Computed values

Calculations on ordered CdS₀.₂₅Te₀.₇₅ (Pmn2₁, No. 31) with DFT (r2SCAN) yield a volume of 33 A^3/atom.

Calculations on MnMgCa₃O₆ (R3̄c, No. 167) with r2SCAN+U yield a volume of 12 A^3/atom.

Calculations on TeSe2 (R-3m) with vdW-DF-C09 yield a volume of 28 A^3/atom.

Calculations on Sr₂SCl₂ (P3̄m1, No. 164) with vdW-DF3-opt2 yield a volume of 28 A^3/atom.

Calculations on InV₂ (I4/mmm, No. 139) with PET-OMat-S (machine-learned potential) yield a volume of 16 A^3/atom.

With r2SCAN+rVV10, we obtain for ordered Hg₀.₇₅Cd₀.₂₅Br₂ (R3̄m, No. 166) a volume of 30 A^3/atom.

Calculations on CoEuGe₃ (I4mm, No. 107) with DFT-PBEsol yield a volume of 18 A^3/atom.

Calculations on Hf₂SnS₂Se₄ (C2, No. 5) with BEEF-vdW yield a volume of 27 A^3/atom.

Calculations on Mo₄WSc₂ (I4/mmm, No. 139) with DFT (r2SCAN) yield a volume of 18 A^3/atom.

Calculations on Na4PaF10 (P4/m) with DFT (r2SCAN) yield a volume of 13 A^3/atom.

With DFT (r2SCAN), we obtain for ScAlPAs (R3m) (-1% biaxial strain in the (11-20) plane) a volume of 24 A^3/atom.

Experiment gives MgSr2Si2O7 (P-421m) a volume of 13.81 Å³/atom (293 K, diffraction). With DFT (r2SCAN), we obtain for Sr-åkermanite (MgSr₂Si₂O₇) a volume of 14 A^3/atom.

Calculations on Hg₃SSe₂ (P3m1, No. 156) with SCAN yield a volume of 28 A^3/atom.

Measurements on Mg2Gd (Fd-3m) find a volume of 26.27 Å³/atom (diffraction). With SevenNet-0 (machine-learned potential), we obtain for Mg2Gd (Fd-3m) a volume of 26 A^3/atom.

With r2SCAN+rVV10, we obtain for Rb₂GeBr₂F₄ (I4/mmm, No. 139) a volume of 24 A^3/atom.

With DFT (r2SCAN), we obtain for a random solid solution of CuAl₀.₃₆₇Sc₀.₆₃₃O₂ (P6₃/mmc, No. 194) a volume of 12 A^3/atom.

With hybrid DFT (HSE06), we obtain for Ir₂Ti₆CdSr₇O₂₄ (P2, No. 3) a volume of 12 A^3/atom.

Experimentally, Mg2NF (I41/amd) has a volume of 11.00 Å³/atom (diffraction). With PET-OMAD-S (machine-learned potential), we obtain for Mg₂NF (R3̄m, No. 166) a volume of 11 A^3/atom.

Calculations on AgLiC₂ (P6̄m2, No. 187) with DFT (r2SCAN) yield a volume of 16 A^3/atom.

With r2SCAN0, we obtain for InAgSTe (I2₁2₁2₁, No. 24) a volume of 29 A^3/atom.

Calculations on AuRu₂Sc₃ (P4/mmm, No. 123) with DFT (LDA) yield a volume of 16 A^3/atom.

Experimentally, NiSi2 (Fm-3m) has a volume of 13.17 Å³/atom (diffraction). With DFT-PBEsol, we obtain for NiSi2 (Fm-3m) a volume of 13 A^3/atom.

With r2SCAN+rVV10, we obtain for InBi₃O₆ (R3̄, No. 148) a volume of 16 A^3/atom.

In experiments on unstrained Mg2SiO4 (Fd-3m), the volume is 9.36 Å³/atom (diffraction). With PBEsol+D3(BJ), we obtain for spinel Mg₂SiO₄ (uniaxial strain ∥ [111]: +3%) a volume of 9 A^3/atom.